Computed values

CsGaTe2 (#40), [100]–[001] shear strain: +1.5%
functional: HSE06
calculated smallest direct gap: 2.338 eV
hole mass (harmonic mean over directions): 0.827 m_e
energy relative to the unstrained cell: -0.006 meV/atom
shear stress: 0.000 GPa

NaCuMgSnSe4 (I-4)
functional: r2SCAN
calculated smallest direct gap: 0.714 eV

MgZn3O4 (#156), ε_[0001] = +2.25%, uniaxial
functional: mBJ
calculated smallest direct gap: 2.953 eV
experiment: Mg0.25Zn0.75O (alloy, wurtzite, P63mc): band gap 3.8 eV (film, 300 K, optical absorption)

C9H8BrNO (#2), P = 2 GPa
functional: rVV10
calculated smallest direct gap: 2.651 eV

B2AsSb (#115), [100]–[001] shear strain: +4.5%
functional: HSE06
calculated smallest direct gap: 1.381 eV
energy relative to the unstrained cell: 12.90 meV/atom
shear stress: 5.858 GPa

RbMgAuTe2 (#119)
functional: PBEsol+D3(BJ)
calculated smallest direct gap: 1.086 eV

LiNbO3-type MgTiO3 (R3c)
functional: HSE06
calculated smallest direct gap: 5.248 eV
hole mass (harmonic mean over directions): 1.886 m_e
experiment: MgTiO3 (R-3): band gap 3.7 eV (298 K)

C4H5NO3 (#19), P = 1 GPa
functional: GW (G₀W₀@r2SCAN)
calculated smallest direct gap: 7.368 eV

Hg4STe3 (#156)
functional: revPBE0
calculated smallest direct gap: 0.491 eV

RbH2I (Pmmn), on the lattice of CsH2I
functional: HISS
calculated smallest direct gap: 5.676 eV

Na3ScCl6 (#148), fixed Na3LuCl6 cell
functional: PBEsol
calculated smallest direct gap: 4.133 eV

MgGeZnSe3 (#156)
functional: mBJ
calculated smallest direct gap: 1.596 eV